Calculated properties

formula; symmetry; case; theory; remark; result; experimental value
Cu; Fm-3m; -; rev-vdW-DF2; -; mean atomic volume 12.0 Å^3/atom; volume 11.79 Å³/atom (293 K, diffraction)
SrCu; P63/mmc; -; PBEsol with the coupling to phonons; -; linear specific heat coefficient 2.76 mJ/(mol K²); -
K₂Cu₉S₆; #6; -; r2SCAN; -; computed energy gap 0.00 eV; -
Fr2CoO3; C2/m; -; r2SCAN+U; -; mean atomic volume 23.3 Å^3/atom; -
γ-TiAl; -; -; LDA; -; "basal-plane resistivity scaling figure of merit (ρ0λ) 7.627 10⁻¹⁶ Ω m²; c-axis resistivity–mean free path product 10.31 10⁻¹⁶ Ω m²"; -
Ba(N3)2; P21/m; -; r2SCAN, of the electrons alone, at long wavelengths; -; "refraction index 1.712; birefringence magnitude 0.311"; -
kesterite Cu₂ZnGeS₄; -; -; r2SCAN; -; E_f -0.57 eV/atom; -
TcSi; #187; -; phonons alone in PBEsol, at 300 K; -; electron mean free path at room temperature 9.1 nm; -
LiInSe2; R-3m; -; PBEsol; without LO-TO splitting; ω_max(Γ) 270 cm⁻¹; -
AuAg₂In; #156; -; PBEsol; -; "lowest ω_opt(Γ) (< 0 if imaginary) 50.09 cm⁻¹; ρph(300 K) in the ab plane 7.910 μΩ·cm; ρph(300 K) along c 5.747 μΩ·cm; λ 0.272; electron mean free path λ (300 K) 19.70 nm"; -
wurtzite MgO; P63mc; -; PBEsol; "doubtful; without LO-TO splitting"; ω_max(Γ) 526 cm⁻¹; MgO (rocksalt, Fm-3m): highest zone-centre phonon 401 cm⁻¹ (powder, IR absorption)
Na₂CaZrO₄; #1; -; r2SCAN; -; E_f -2.85 eV/atom; -
SnSe grown at 200 °C (anion share 1) with Na at a doping level of 10^18.1 cm⁻³; -; -; r2SCAN; an upper limit; log₁₀(compensating charge density/cm⁻³) 12; -
YCuGe; #194; -; r2SCAN; -; "modulus of rigidity 60 GPa; Young's modulus E 149 GPa"; -
RbNaI₂; #166; temperature: 200; Boltzmann equation in PET-MAD, on a structure that the potential relaxed and DFT didn't; -; "coherence fraction κC/κL at 200 K (MLIP, BTE) 7 %; relative contribution of four-phonon processes to the scattering of heat-carrying modes at 200 K, from the Boltzmann transport equation with a machine-learned potential 16 %; thermal-conductivity-weighted median phonon mean free path at 200 K from the BTE with a machine-learning interatomic potential 8.7 nm"; -
Ti2Mo2AlC3; P63/mmc; -; r2SCAN; -; mean atomic volume 11.6 Å^3/atom; -
ICl; #176; -; r2SCAN+D4; -; computed energy gap 1.86 eV; -
FeNF₃; #123; -; r2SCAN+U; -; magnetic moment per atom 0.00 μ_B/atom; -
TaW; #74; -; PBE; -; "density of states within about 0.2 eV of the Fermi energy 0.693 states/eV per atom; average Fermi velocity 5.680 10⁵ m/s"; -
PaRuH₃; #63; -; r2SCAN; -; E_f -0.39 eV/atom; -
cubic Mg₂Sn; -; P = 2 GPa; revPBE; without LO-TO splitting; ω_max(Γ) 243 cm⁻¹; Mg2Sn (antifluorite, Fm-3m) at ambient pressure: highest zone-centre phonon 221 cm⁻¹ (ceramic, 300 K, Raman spectroscopy)
1T-ZrS₂; #164; -; r2SCAN+rVV10; without LO-TO splitting; ω_max(Γ) 328 cm⁻¹; highest zone-centre phonon 332.7 cm⁻¹ (1T trigonal (phase I), powder, Raman scattering)
K₃HTe; #221; -; r2SCAN; -; "electron DOS mass 1.03 m_0; electron effective mass in the lightest direction 0.49 m_0; m*e along the heaviest axis 0.49 m_0; vertical energy gap from the conduction band edge to the next band up 0.00 eV; DOS effective mass md* for holes 5.04 m_0; mh* along the lightest direction 1.51 m_0"; -
antifluorite Mg2Ge; Fm-3m; -; HSE06; -; "computed minimum direct band gap 1.71 eV; density 3.10 g/cm³; formation energy with respect to competing phases -74 meV/atom"; smallest direct gap 1.64 eV (antifluorite, E0 transition at k = 0, tentative assignment, electroreflectance), density 3.09 g/cm³ (298 K)
RbBr2F; P4/mmm; -; HSE06; -; computed minimum direct band gap 2.93 eV; -
NaI; Fm-3m; at 0.5 GPa; r2SCAN; -; average electron effective mass 0.28 m_0; -
KPbLaCl₆; #174; -; r2SCAN+rVV10; without LO-TO splitting; ω_max(Γ) 253 cm⁻¹; -
Pb₂CoVO₅; #62; -; r2SCAN+U; -; "site magnetic moment (max.) 2.52 μ_B; magnetic polarization J 0.00 T; energy of the lowest non-ferromagnetic order relative to the ferromagnetic state -23 meV per magnetic atom"; -
Cs₂Rb₃AgSb₂; #160; -; r2SCAN+rVV10; -; mean atomic volume 41.7 Å^3/atom; -
CsBaLa₃Sb₂TeSeS; #160; -; HSE06; -; E_f -1.78 eV/atom; -
magnesium-doped InP containing 15 mol% AlP, with a dopant concentration of 10^18.3 cm⁻³, after growth in 10^−1 bar of hydrogen at 720 °C and anion share 0.75 followed by annealing at 550 °C; -; -; HSE (33% exact exchange) defect and phase energies in mass action; -; dopant chemical potential relative to saturation 0.108 eV; -
Bi₂O₂(TeO₃); #39; -; r2SCAN; -; magnetic moment per atom 0.00 μ_B/atom; -